Simulation summary

Mo₃CoB₃ (molybdenum cobalt boride) [#63], (001) surface plane, a half-occupied layer of Co termination above MoB; r2SCAN meta-GGA; surface energy 3.72 J/m^2
MoSi2-type Ti₂Zn [#139]; r2SCAN meta-GGA; cell volume per atom 16.1 Å³ per atom
LaSnF₇ (lanthanum tin fluoride) [#14]; r2SCAN meta-GGA; energy above hull (E_hull) 0.0 meV atom⁻¹; E_coh 5.00 eV atom⁻¹; mass density 4.39 g/cm³; energy of formation including the spin-orbit interaction -3.515 eV atom⁻¹
BaPb2 [P-3m1]; r2SCAN+D3(BJ); theoretical band gap 0.00 eV
SrV₂O₆ (strontium vanadium oxide) [#62]; r2SCAN meta-GGA; highest infrared-active longitudinal optical mode frequency 1058 1/cm
intermetallic Sc₂Pd₂Sn [#166]; GGA-PBEsol; elastic modulus C33 198.0 GPa; elastic modulus C44 34.64 GPa; ν_VRH 0.344; vL (polycrystal) 4.587 km s⁻¹; polycrystalline transverse sound velocity 2.235 km s⁻¹; Debye temperature from elastic constants 286.3 K
intermetallic NbVRh₂ [#123]; r2SCAN+SOC; orbital moment of V for a-axis magnetisation 0.001 μ_B
CsNO₃ [#59]; GGA-PBEsol; mean electronic dielectric constant ε∞ 2.532; n_avg (long-wavelength limit, mean over directions) 1.591 [observed: CsNO3 (hexagonal, P31): refractive index 1.55]
Ag₂TeO₃ [#14]; HSE06 with spin-orbit coupling where it matters, at 300 K; HSE06 density-of-states hole mass mdh 2.77 m_0
BaTe [P63/mmc]; GGA-PBEsol (remark: without LO-TO splitting); highest Γ-point phonon frequency 117 1/cm
Ca₄GdO(BO₃)₃ [#8]; BEEF-vdW; K0 93 GPa
HoPdBi [F-43m], electrons; r2SCAN+SOC (remark: The undoped crystal's own electrons and holes change the coefficient by 10 μV/K or more up to 10¹⁹ per cm³ at 300 K, up to 10²⁰ at 600 K and up to 10²⁰ at 900 K, and the second set's often at heavier doping and lower temperature too. Those values hang on the gap, and on giving electrons and holes the same relaxation time. In the DFT code and without spin-orbit coupling, HSE06 gives these bands a gap of 0.15 eV); maximum power factor divided by relaxation time at 300 K 23 ×10¹⁰ W/(m K² s); maximum power factor divided by relaxation time at 600 K 59 ×10¹⁰ W/(m K² s); maximum power factor divided by relaxation time at 900 K 97 ×10¹⁰ W/(m K² s)
NaGaTe₂ (sodium gallium telluride) [#33]; r2SCAN meta-GGA; cell volume per atom 34.3 Å³ per atom
FrCm₂F₈ [#12]; r2SCAN meta-GGA; cell volume per atom 16.5 Å³ per atom
BaZnSn [P4/nmm]; r2SCAN meta-GGA; cell volume per atom 30.6 Å³ per atom [observed: BaZnSn (P63/mmc): volume 31.37 Å³/atom (diffraction)]
Ba₃Ga₂Sb₄ (barium gallium antimonide) [#12], n-type conduction; HSE06+SOC; thermoelectric power at 600 K and a carrier density of 1e+18 cm⁻³ -4 μV K⁻¹; thermoelectric power at 600 K and a carrier density of 1e+20 cm⁻³ -12 μV K⁻¹; thermoelectric power at 600 K and a carrier density of 1e+21 cm⁻³ -21 μV K⁻¹
intermetallic HfNbBi [#12]; r2SCAN meta-GGA; Drude plasma energy ħΩ_p 3.42 eV; r.m.s. Fermi speed 3.82 ×10⁵ m/s; resistivity–mean free path product (ρλ) 18.6 ×10⁻¹⁶ Ω m²; minimum plasma energy ħω_p 2.07 eV; plasma frequency along the direction where it is highest 4.61 eV; resistivity × MFP along the best axis 10.6 ×10⁻¹⁶ Ω m²
C₈H₁₀BrNO [#2]; r2SCAN+D3(BJ) (remark: doubtful); hole eff. mass (directional harmonic avg.) 5.775 m_0
Tl₂MnSb₂S₆ [#12]; r2SCAN+rVV10; NN Mn–S separation 2.45 Å; NN Sb–S separation 2.66 Å; NN Tl–S separation 3.07 Å
intermetallic Cr₂NiIr [#123]; r2SCAN meta-GGA; Cr 3d PDOS per atom integrated over occupied states 5.0; normalized first moment of the occupied Cr 3d projected density of states about EF -2.10 eV; Ni 3d PDOS per atom integrated over occupied states 8.7; normalized first moment of the occupied Ni 3d projected density of states about EF -2.12 eV; Ir 5d PDOS per atom integrated over occupied states 8.0; normalized first moment of the occupied Ir 5d projected density of states about EF -3.33 eV
La₅AgS₈ (lanthanum silver sulfide) [#216]; PET-MAD-S 1.6 (machine-learned potential) (remark: without LO-TO splitting); highest Γ-point phonon frequency 321 1/cm
intermetallic Ta₃W₂Mo [#35]; GGA-PBEsol; lowest zone-centre optic mode frequency (negative when imaginary) 60.21 1/cm; electron-phonon interaction constant lambda 0.403; electron MFP at 300 K 9.855 nm
intermetallic MgPd₄Ag [#65]; r2SCAN meta-GGA; real permittivity ε′ at 633 nm -7.4; absorptive part ε2 of the complex permittivity for 633 nm light 16
Sr2CaAsCl3 [P4/mmm]; r2SCAN+rVV10; basal-plane hole effective mass 0.39 m_0; hole effective mass along the c axis 0.90 m_0